DFT results

PBEsol predicts that scheelite-type hafnium silicate in I4<sub>1</sub>/a has a shear modulus (Hill average) of 119.1 GPa, a Young's modulus (Hill average) of 309.5 GPa, an elastic constant C11 of 467.8 GPa, an elastic constant C12 of 198.8 GPa and an elastic constant C13 of 158.7 GPa. Experiment gives HfSiO4 (I41/amd) a Young's modulus of 297 GPa (powder, nanoindentation).
PBEsol predicts that GaAl<sub>2</sub>N<sub>3</sub> (gallium aluminum nitride) in P3m1 (biaxially strained by -3% in the (0001) plane, cell otherwise fixed) has an energy relative to the unstrained cell of 34.07 meV/atom and a mean in-plane stress, positive in tension of -17.37 GPa.
r²SCAN gives Nb3SiC in Cmcm a magnetic moment of 0.0 μB per atom.
r²SCAN gives EuCu<sub>2</sub>Sb<sub>2</sub> (europium copper antimonide) in P4/nmm a formation energy of -0.5 eV per atom.
PET-OMAD-S (machine-learned potential) gives indium(I) iodide (InI) in Cmcm a lowest optical phonon at the zone centre (negative if imaginary) of 30.47 cm⁻¹.
DD-r2SCANH with spin-orbit coupling predicts that BaZnO2 in P3121 has a calculated band gap of 5.0 eV.
r2SCAN, harmonic gives Nb<sub>3</sub>AsTe<sub>3</sub> in P6<sub>3</sub>/m a mean force constant of Te by r2SCAN of 141 N/m.
PET-OMat-S+D3(BJ) (machine-learned potential) gives WMoS<sub>2</sub>Se<sub>2</sub> in P3m1 (+1% (0001) biaxial strain) a lowest optical phonon at the zone centre (negative if imaginary) of 15.62 cm⁻¹.
r²SCAN gives CaNi<sub>2</sub>Si (calcium nickel silicide) in Cmcm a volume of 17 Å³ per atom. As measured, CaNi2Si (P63/mmc) has a volume of 17.16 Å³/atom (diffraction).
PBE predicts that Ta<sub>2</sub>NbN<sub>3</sub> (tantalum niobium nitride) in P-62m has a density of states within about 0.2 eV of the Fermi level of 0.044 states/eV per atom.
r2SCAN+rVV10 gives Li<sub>2</sub>CdBr<sub>4</sub> (lithium cadmium bromide) in Pmn2<sub>1</sub> a static dielectric constant of 5.
r²SCAN gives Fe3As in P63/mmc a volume of 13 Å³ per atom.